Computed values

formula, space group, case, method, remark, result, observed
CaB2S4, I-4, -, r²SCAN, -, high-frequency dielectric constant ε_∞ (r2SCAN) 5.34, -
LaRhSn2, Cmcm, -, r²SCAN, -, volumetric mass density 7.98 g/cm3; energy above the convex hull of competing phases -16 meV atom⁻¹; E_coh 4.82 eV atom⁻¹; DOS(E_F) 0.45 per eV per atom, -
Li2HgCd, F-43m, -, PBEsol with the coupling to phonons, -, γ 4.54 mJ/(mol K²), -
Ge3Zn5O8, Pm, -, PBE, doubtful, direction-averaged hole mass m_h (harmonic mean) 1.654 m0, -
InAlO3, R3m, "biaxial ε_∥ = -1%, (0001) plane", PBEsol, -, unit cell dimension a 3.210 Å; unit-cell parameter c 18.08 Å; volumetric mass density 5.861 g/cm3; avg. NN distance r_NN 1.932 Å; minimum first-shell distance around O 1.853 Å; longest O–neighbour distance in the first coordination sphere 1.905 Å, -
Ba2CuWO6, I4/mmm, -, r²SCAN+rVV10, -, volumetric mass density 7.72 g/cm3; energy above the convex hull of competing phases -1 meV atom⁻¹; E_coh 5.98 eV atom⁻¹, -
hexagonal Li3P, -, "biaxial ε_∥ = +2%, (11-20) plane", PET-MAD-S 1.6+D3(BJ) (machine-learned potential), -, atomic volume 14.7 Å³/atom, "unstrained Li3P (P63/mmc): volume = 14.63 Å³/atom (167 K, diffraction)"
La2CI, P63/mmc, -, PBEsol, -, ρ(300 K) 52.6 uOhm cm, -
Na3AlF6, R3, -, r²SCAN+rVV10, -, volumetric mass density 2.98 g/cm3; energy above the convex hull of competing phases 16 meV atom⁻¹; E_coh 4.67 eV atom⁻¹, "Na3AlF6 (cryolite, P21/c): density = 2900 kg/m³, or 2.9 g/cm³ (298 K)"
L12 TiPd3, Pm-3m, -, PBEsol, -, atomic volume 14.4 Å³/atom, volume = 13.94 Å³/atom (diffraction)
CaLa3Sb4, Pm-3m, -, r²SCAN, -, volumetric mass density 5.63 g/cm3; energy above the convex hull of competing phases 74 meV atom⁻¹; E_coh 4.36 eV atom⁻¹; DOS(E_F) 0.61 per eV per atom, -
FePd2O6, P3, -, r²SCAN+U, -, atomic volume 10.3 Å³/atom, -